ordered W0.5Mo0.5S2 [P-6m2], biaxial ε∥ = +0.5%, (0001) plane by DFT-LDA → theoretical Eg (direct) 1.495 eV [lab value: unstrained W0.5Mo0.5S2 (alloy, P63/mmc): smallest direct gap 1.86 eV (300 K, A exciton transition energy, exciton binding not added)]
SrRuO3 [I4/mcm], -0.75% uniaxial strain along [100] by GGA-PBEsol → density of states within about 0.2 eV of the Fermi energy 0.530 states/eV per atom, near-EF spin polarization -19.88 %, largest on-site spin moment 0.863 μ_B, energy relative to the unstrained structure 0.422 meV atom⁻¹, uniaxial stress (+ tensile, − compressive) -1.409 GPa [lab value: SrRuO3 (Pnma): ordered moment 1.4 μB (for Ru, at a low temperature, by neutron diffraction, on a powder)]
zinc-blende beryllium selenide [F-43m] by GW (G₀W₀@PBE) → theoretical energy band gap 3.80 eV [lab value: band gap 4.3 eV (adamantine, 300 K)]
Cu4PtZn2 [Immm] by r²SCAN → total solar absorptance of a smooth, flat surface 24 %, −ε1/ε2 at 800 nm 2.38, optical reflectivity at a wavelength of 800 nm 86 %, daylight transmittance at a film thickness of 10 nm 36 %, ΔR between polarizations at 800 nm 8 points, second-highest principal plasma energy divided by the highest 0.92
3C-SiC [F-43m] by vdW-DF-cx → theoretical energy band gap 1.33 eV [lab value: band gap 2.3 eV (β (cubic, 3C))]
ThCr2Si2-type BaPd2As2 [I4/mmm], (100) surface, 8.9 Å film by LDA+SOC → density of states within about 0.2 eV of the Fermi energy 0.411 states/eV per atom
Ca2LaRuO6 [P21] by r²SCAN → maximum on-site magnetic moment 1.55 μ_B, magnetisation μ0M 0.00 T, energy of the lowest non-ferromagnetic order relative to the ferromagnetic state -15 meV per magnetic atom
ordered Cd0.25Zn0.75Te [P3m1] by DFT-LDA → theoretical Eg (direct) 0.524 eV
H3Na3O2 [Cm] by r²SCAN → maximum electromechanical coupling coefficient k_t² 6.0 %, maximum longitudinal piezoelectric strain coefficient 17.6 pC/N, highest longitudinal piezoelectric stress constant 0.56 C/m2, maximum effective transverse piezoelectric coefficient e31,f 0.49 C/m2, maximum longitudinal piezoelectric voltage coefficient 171.5 mV m/N, largest ratio of the squared effective piezoelectric coefficient e31,f to the absolute permittivity 2.4 GPa
KLuMg2Pb2 [P4/nmm] by r²SCAN → calculated density 6.43 g/cm^3, atomization energy per atom 2.70 eV/atom, N(EF) 0.37 per eV per atom
silver tantalate [R-3c] by r²SCAN → calculated density 9.23 g/cm^3, ΔE vs. competing phases -1 meV atom⁻¹, atomization energy per atom 6.07 eV/atom [lab value: AgTaO3 (perovskite type): density 9.244 g/cm³ (X-ray cell volume)]
BaFe4O7 [P312] by r2SCAN+U → net magnetization 0.00 Bohr magnetons per atom
delafossite copper aluminum dioxide [R-3m], (0001) biaxial strain, ε∥ = +1%, ε⊥ = 0 by PET-OMAD-S (machine-learned potential) → energy relative to the unstrained structure 2.224 meV atom⁻¹, mean in-plane stress (negative in compression) 3.534 GPa
CdCl3In [R3m] by GW (G₀W₀@r2SCAN) → theoretical energy band gap 3.75 eV
K2NiAs2 [Cmcm] by r²SCAN → maximum on-site magnetic moment 0.14 μ_B, magnetisation μ0M 0.04 T, unsigned degree of spin polarisation at EF 49 %
rhombohedral barium metatitanate, 7.5 GPa by GGA-PBEsol → length of lattice vector a 5.548 angstrom, c-axis length 6.798 angstrom, calculated density 6.409 g/cm^3, mean nearest-neighbor separation 2.084 angstrom, maximum distance from Ti to its first-shell neighbors 2.007 angstrom, volume change -4.792 % [lab value: BaTiO3 (R3m) at ambient pressure: a = 5.655, c = 6.955 Å (diffraction); BaTiO3 (perovskite, P4mm) at ambient pressure: density 6 g/cm³ (approximate)]
CuMoO6Pb2 [P-1] by r²SCAN → calculated density 6.51 g/cm^3, ΔE vs. competing phases 58 meV atom⁻¹, atomization energy per atom 4.75 eV/atom
chalcopyrite cadmium silicon diphosphide by r2SCANh → theoretical min. direct gap 2.07 eV, calculated density 3.97 g/cm^3, ΔE vs. competing phases -128 meV atom⁻¹ [lab value: smallest direct gap 2.65 eV (chalcopyrite, 293 K, thermoreflectance), density 3.97 g/cm³ (chalcopyrite, pycnometric)]
BiNbSe2 [P-6m2] by r2SCAN+rVV10, from the optical spectrum → intraband plasma frequency 4.66 eV
BrCl2Si [C2/m] by r2SCAN+D4 → calculated density 2.40 g/cm^3, ΔE vs. competing phases 23 meV atom⁻¹
IrMoTaW [F-43m] by GGA-PBEsol → density of states within about 0.2 eV of the Fermi energy 1.014 states/eV per atom, ⟨vF⟩ 3.664 10⁵ m/s, G_VRH 90.13 GPa, Hill-averaged Young's modulus 245.4 GPa, C11 364.8 GPa, C12 259.4 GPa
AlB2-type yttrium diboride by r²SCAN → resistivity ρ at 300 K 14.6 uOhm cm [lab value: resistivity 39 μΩ cm (300 K)]
Co2HfSi2 [I4/mmm] by GGA-PBEsol → C33 356.8 GPa, C44 120.6 GPa, Voigt-Reuss-Hill Poisson ratio ν_VRH 0.266, longitudinal acoustic velocity (polycrystalline average) 6.310 km s⁻¹, polycrystalline shear wave velocity 3.561 km s⁻¹, Debye characteristic temperature from elastic data 502.0 K
O4TiV [Cmmm], double counting: following, kelvin: 600 by PBEsol+DMFT at 600 K, paramagnetic → paramagnetic DMFT band gap 0.4 eV, maximum single-axis long-lived local moment of the paramagnetic phase from DMFT 1.0 μ_B, maximum instantaneous local moment along a single axis (DMFT) 1.54 μ_B
AgMgO4V [Pnma] by r2SCANh → theoretical energy band gap 3.57 eV
CaPtH4 [C2/c] by r²SCAN → net magnetization 0.00 Bohr magnetons per atom
HfO4Th [P-4m2] by HSE → volume 12.6 Å³ per atom
Be2MgZr2 [P4/mbm] by GGA-PBE → calculated density 4.43 g/cm^3, ΔE vs. competing phases 67 meV atom⁻¹, atomization energy per atom 4.33 eV/atom, N(EF) 0.78 per eV per atom
Hf2CN [R-3m] by GGA-PBEsol → volume 11.8 Å³ per atom
AlIn2N3 [Cmc21] by GGA-PBEsol → theoretical Eg (direct) 0.951 eV
NbMo3 [Cmmm] by r²SCAN → lowest zone-centre optic mode frequency (negative when imaginary) 107.4 cm^-1
H3Na4 [R-3m] by r2SCAN+rVV10 → calculated density 1.35 g/cm^3, atomization energy per atom 1.87 eV/atom, N(EF) 0.072 per eV per atom